Calculated properties

Within DFT (r2SCAN), Y2Ga3Ge [Pmm2] is found to have a B0 of 85 GPa.
Ca2GeN2 [P4_2/mbc] was studied in DFT (r2SCAN), where its calculated VBM–CBM gap equals 0.00 eV.
YRuSi [P4/nmm] was studied in DFT (r2SCAN), where its cell volume per atom equals 19.2 Å³/atom.
Pb3I2Cl4 [R-3m] was studied in DD-r²SCANH with spin-orbit coupling, where its calculated VBM–CBM gap equals 3.04 eV.
Within DFT (r2SCAN), BaCaNb2O6 [Imm2] is found to have a total magnetic moment per atom of 0.00 μ_B/atom.
TlGaTe2 [I4/mcm] was studied in DFT (r2SCAN), where its calculated VBM–CBM gap equals 0.88 eV. In experiments on it, the band gap is 0.84 eV (thermal gap from electrical transport).
Mg2PdP [Fm-3m] was studied in DFT (r2SCAN), where its ρ equals 4.72 g/cm³, its energy above the convex hull of competing phases equals 342 meV atom⁻¹, its E_coh per atom equals 3.15 eV per atom and its total DOS at the Fermi energy equals 0.36 per eV per atom.
K2TlTaS4 [I-42m] was studied in hybrid DFT (HSE06), where its calculated direct band gap equals 3.57 eV.
Within SevenNet-0 (machine-learned potential), HfRuTi2N4 [P4mm] (remark: doubtful: it relaxed to a cell whose proportions differ from the given one's by over 8%) is found to have an elastic stiffness c11 of 403.8 GPa, an elastic stiffness c12 of 220.5 GPa, an elastic stiffness c13 of 171.1 GPa, an elastic stiffness c33 of 254.1 GPa and an elastic stiffness c44 of -0.20 GPa.
BaNb2O6 [P-3c1] (no spin) was studied in DFT (r2SCAN), where its ρ equals 4.94 g/cm³ and its E_coh per atom equals 6.64 eV per atom. Experiment gives BaNb2O6 (orthorhombic) a density of 5.44 g/cm³ (298 K).
calcium diazide (Ca(N3)2) [Fddd] was studied in an estimate of Eu²⁺'s light (r²SCAN+U ΔSCF and a learned potential's force constants, scaled to measurement), where its Eu²⁺ 5d-4f PL energy (est.) equals 1.67 eV.
caesium metaarsenite (CsAsO2) [C2/m] was studied in hybrid DFT (HSE06), where its calculated VBM–CBM gap equals 3.06 eV.
CdHgTe2 [Pmc2_1] (+2.4% uniaxial strain parallel to [100]) was studied in DFT (r2SCAN), where its energy relative to the unstrained structure equals 2.226 meV atom⁻¹ and its σ (uniaxial, tension positive) equals 0.868 GPa.
HfZrB2 [P4/mmm] was studied in DFT (PBEsol), where its ρ equals 8.618 g/cm³, its average nearest-neighbour interatomic distance equals 2.411 Å, its cell parameter a equals 3.412 Å, its unit-cell edge length c equals 4.822 Å and its average distance from the B site to its 6 nearest neighbors equals 2.412 Å.
AlCoCu2 [P4mm] was studied in DFT (PBEsol) (remark: without LO-TO splitting), where its highest phonon wavenumber at q = 0 (without LO–TO splitting) equals 339 cm⁻¹.
Within DFT (r2SCAN), Ir3As13 [R-3] is found to have a total magnetic moment per atom of 0.00 μ_B/atom.
Within hybrid DFT (HSE06), Mg4Hg3F12 [R3] is found to have a calculated direct band gap of 4.28 eV and a calculated band gap including spin-orbit coupling of 4.12 eV.
CsSbO2 [C2/c] was studied in hybrid DFT (HSE06), where its calculated VBM–CBM gap equals 3.46 eV.
alpha-BiBO was studied in r²SCAN+D3, where its total bandwidth of hyperbolic dispersion equals 608 cm⁻¹ and its frequency of the lowest-lying optical mode equals 135 cm⁻¹.
Within DFT (PBEsol), HgPb3F8 [Pm-3m] is found to have a cell volume per atom of 16.3 Å³/atom.
CdBeSSe [P3m1] was studied in PET-OMat-S (machine-learned potential), where its B0 equals 59 GPa.
Within DFT (r2SCAN), Th2SbN2 [I4/mmm] is found to have a ρ of 8.94 g/cm³, an energy above the convex hull of competing phases of -28 meV atom⁻¹, an E_coh per atom of 6.55 eV per atom and a total DOS at the Fermi energy of 0.18 per eV per atom. In the lab, it shows a density of 9.17 g/cm³ (U2N2Sb type, X-ray density).
Within DFT (r2SCAN), copper antimony disulphide (CuSbS2) [R3m] (at a pressure of 2 GPa) is found to have a density of states within about 0.2 eV of the Fermi energy of 0.553 states/eV per atom and an average band velocity magnitude at EF of 4.854 10⁵ m/s.
Nb6AlSb [Pm-3] was studied in DFT (r2SCAN), where its formation enthalpy equals -0.29 eV per atom.